Measured properties

[experimental] CoSi2 (Fm-3m, Z = 4): unit cell volume = 154.4 Å³, or 12.87 Å³ per atom
[experimental] Li6Si2O7 (P-421m, 30 atoms per cell, diffraction): unit cell volume = 290.5 Å³, or 9.68 Å³ per atom
[experimental] Na2TeO4 (Pbcn, Z = 4, diffraction): unit cell volume = 370 Å³, or 13.22 Å³ per atom
[experimental] YbIr2 (MgCu2 type (C15), Fd-3m, Z = 8): unit cell volume = 418 Å³, or 17.42 Å³ per atom
[experimental] PbTiO3 (tetragonal perovskite, P4mm, 5 atoms per cell, 300 K, diffraction): unit cell volume = 62.5 Å³, or 12.50 Å³ per atom
[experimental] Cu2O (cuprite, Pn-3m, 6 atoms per cell): unit cell volume = 77.75 Å³, or 12.96 Å³ per atom
[experimental] TaO (NaCl type, Fm-3m, 8 atoms per cell, 298 K): unit cell volume = 87 Å³, or 10.87 Å³ per atom
[experimental] Fe2W (λ, MgZn2 type, P63/mmc, Z = 4, annealed at 1000 C, X-ray diffraction): unit cell volume = 149.5 Å³, or 12.46 Å³ per atom
[experimental] NaC (Immm, Z = 4, diffraction): unit cell volume = 144.4 Å³, or 18.05 Å³ per atom
[experimental] Fe16N2 (α'', I4/mmm, Z = 1): unit cell volume = 205.6 Å³, or 11.42 Å³ per atom
[experimental] Y5GaCo5 (Cmcm, Z = 4, diffraction): unit cell volume = 871.3 Å³, or 19.80 Å³ per atom
[experimental] Cd2Ge7O16 (P-4b2, 50 atoms per cell, X-ray diffraction): unit cell volume = 592.3 Å³, or 11.85 Å³ per atom
[experimental] ZnGa2Se4 (defect chalcopyrite, I-4, 14 atoms per cell, 298 K, structure uncertain): unit cell volume = 332 Å³, or 23.71 Å³ per atom
[experimental] Gd2CuSe4O12 (P21/c, 38 atoms per cell, diffraction): unit cell volume = 558.7 Å³, or 14.70 Å³ per atom
[experimental] ZnCr2S4 (spinel, Fd-3m, 56 atoms per cell): unit cell volume = 999.1 Å³, or 17.84 Å³ per atom
[experimental] Cs2PtCl6 (cubic, Fm-3m, 36 atoms per cell, powder X-ray diffraction): unit cell volume = 1058 Å³, or 29.39 Å³ per atom
[experimental] ZrSe3 (P21/m, 8 atoms per cell, diffraction): unit cell volume = 191.1 Å³, or 23.89 Å³ per atom
[experimental] Rb2SnAs2 (Ibam, 20 atoms per cell, diffraction): unit cell volume = 723.1 Å³, or 36.15 Å³ per atom
[experimental] KNiF3 (cubic perovskite, Pm-3m, Z = 1, 78 K): unit cell volume = 64.05 Å³, or 12.81 Å³ per atom
[experimental] UNiSn (F-43m, Z = 4, diffraction): unit cell volume = 260.2 Å³, or 21.68 Å³ per atom
[experimental] V4O9 (Pnma, Z = 4, diffraction): unit cell volume = 611.6 Å³, or 11.76 Å³ per atom
[experimental] C5H8O2N4 (Pca21, 76 atoms per cell, 100 K, diffraction): unit cell volume = 712.9 Å³, or 9.38 Å³ per atom
[experimental] Mn7SiO12 (I41/acd, Z = 8, diffraction): unit cell volume = 1661 Å³, or 10.38 Å³ per atom
[experimental] Hf2Ga3 (Fdd2, 40 atoms per cell, polycrystal, powder X-ray diffraction): unit cell volume = 701.1 Å³, or 17.53 Å³ per atom